r2SCAN meta-GGA gives hafnium orthosilicate (HfSiO₄) [I4₁/amd] a percentage of the positive CTE contribution offset by negative-Grüneisen modes at 300 K (r2SCAN) of 15 % and a fully quasi-harmonic mean linear thermal expansivity at T = 300 K computed with r2SCAN of 2.8 ppm/°C. As measured, it has a linear thermal expansion coefficient of 3.6 10⁻⁶/K (298 to 1573 K, XRD).
r2SCAN meta-GGA predicts that Sc3Ni4Ge2Si2 [Immm] has a percentage of the positive CTE contribution offset by negative-Grüneisen modes at 300 K (r2SCAN) of 0.00 %, a fully quasi-harmonic mean linear thermal expansivity at T = 300 K computed with r2SCAN of 10.9 ppm/°C and a mean linear CTE mismatch with 21 × 10⁻⁶/K at 300 K (r2SCAN) of 10.6 ppm/°C.
r2SCAN meta-GGA predicts that Sc5N4 [R-3m] has a percentage of the positive CTE contribution offset by negative-Grüneisen modes at 300 K (r2SCAN) of 0.00 %, a fully quasi-harmonic mean linear thermal expansivity at T = 300 K computed with r2SCAN of 7.1 ppm/°C and a mean linear CTE mismatch with 21 × 10⁻⁶/K at 300 K (r2SCAN) of 14.0 ppm/°C.
r2SCAN meta-GGA gives Ga₄Mg₄Sm₃ [Immm] a percentage of the positive CTE contribution offset by negative-Grüneisen modes at 300 K (r2SCAN) of 0.00 % and a fully quasi-harmonic mean linear thermal expansivity at T = 300 K computed with r2SCAN of 15.4 ppm/°C.
r2SCAN meta-GGA predicts that AlInZn₃O₆ [R3m] has a percentage of the positive CTE contribution offset by negative-Grüneisen modes at 300 K (r2SCAN) of 11 % and a fully quasi-harmonic mean linear thermal expansivity at T = 300 K computed with r2SCAN of 5.3 ppm/°C.